With r2SCAN meta-GGA, we obtain for CaZnOS (Pnma) (remark: without LO-TO splitting) an ω_max(Γ) of 612 cm-1. Calculations on MgSc2SnO6 (R3) with DFT (PBEsol) (remark: without LO-TO splitting) yield an ω_max(Γ) of 632 cm-1. Calculations on V3GeN2 (P63/mmc) with MACE-MPA-0 (machine-learned potential) (remark: without LO-TO splitting) yield an ω_max(Γ) of 315 cm-1. Calculations on La3PtGa5O14 (P321) with r2SCAN meta-GGA (remark: has imaginary modes; without LO-TO splitting) yield an ω_max(Γ) of 763 cm-1. With rVV10, we obtain for C4H6N2Se3 (P21/c) (remark: without LO-TO splitting) an ω_max(Γ) of 3096 cm-1. With HSE06+D3(BJ), we obtain for AsOF (Pna21) (uniaxial strain ε = +2% along [001]) (remark: without LO-TO splitting) an ω_max(Γ) of 837 cm-1. With HSE06 hybrid DFT, we obtain for Hg5S4Te (I-4m2) (remark: without LO-TO splitting) an ω_max(Γ) of 264 cm-1. With HSE06 hybrid DFT, we obtain for MnPd2In (Fm-3m) (under 5 GPa) (remark: without LO-TO splitting) an ω_max(Γ) of 196 cm-1. Calculations on HfGeS2 (R-3m) with rev-vdW-DF2 (remark: without LO-TO splitting) yield an ω_max(Γ) of 350 cm-1. With DFT (PBEsol), we obtain for Cs2LuScS4 (R-3m) (remark: without LO-TO splitting) an ω_max(Γ) of 332 cm-1. Calculations on Ta3CN2 (Amm2) with HSE06 hybrid DFT (remark: without LO-TO splitting) yield an ω_max(Γ) of 770 cm-1. Calculations on BaIrRhO6 (P312) (+1% axial strain along [0001] at fixed cross-section) with SevenNet-0 (machine-learned potential) (remark: without LO-TO splitting) yield an ω_max(Γ) of 588 cm-1. Calculations on Rb2PdO2 (Cmc21) with DFT (PBEsol) (remark: without LO-TO splitting) yield an ω_max(Γ) of 521 cm-1. With optPBE-vdW, we obtain for Si5Sn (P3m1) (remark: without LO-TO splitting) an ω_max(Γ) of 475 cm-1. Calculations on Ru2CoCu (R-3m) with DFT (PBEsol) (remark: without LO-TO splitting) yield an ω_max(Γ) of 273 cm-1. With SOGGA, we obtain for NaInS2 (P3m1) (remark: without LO-TO splitting) an ω_max(Γ) of 303 cm-1. Experimentally, NaInS2 (rhombohedral layered, R-3m) has a highest zone-centre phonon of 293 cm⁻¹ (film, 300 K, Raman). With GAM, we obtain for Cs5AgO2Te (P4/mmm) (remark: without LO-TO splitting) an ω_max(Γ) of 427 cm-1. Calculations on Cd5Hg2Te7 (R3m) with Stillinger-Weber (force field) (remark: without LO-TO splitting) yield an ω_max(Γ) of 203 cm-1. With r2SCAN meta-GGA, we obtain for ZnF2 (Pbcn) (remark: without LO-TO splitting) an ω_max(Γ) of 512 cm-1. Measurements on ZnF2 (rutile, P42/mnm) find a highest zone-centre phonon of 522 cm⁻¹ (single crystal, B2g mode). Calculations on FeNi4 (Immm) with DFT (PBEsol) (remark: without LO-TO splitting) yield an ω_max(Γ) of 281 cm-1. With r2SCAN meta-GGA, we obtain for AlTa(PO4)2(SO4) (Cc) (remark: without LO-TO splitting) an ω_max(Γ) of 1362 cm-1. With HSE06 hybrid DFT, we obtain for Nb2CrFe (Fm-3m) (remark: without LO-TO splitting) an ω_max(Γ) of 296 cm-1. With PET-OMAD-S (machine-learned potential), we obtain for gamma-MgH2 (Pbcn) (started as Pca21) (remark: without LO-TO splitting) an ω_max(Γ) of 1455 cm-1. Calculations on Ag2AlGaTe4 (Pc) with PET-OMat-S (machine-learned potential) (remark: without LO-TO splitting) yield an ω_max(Γ) of 303 cm-1.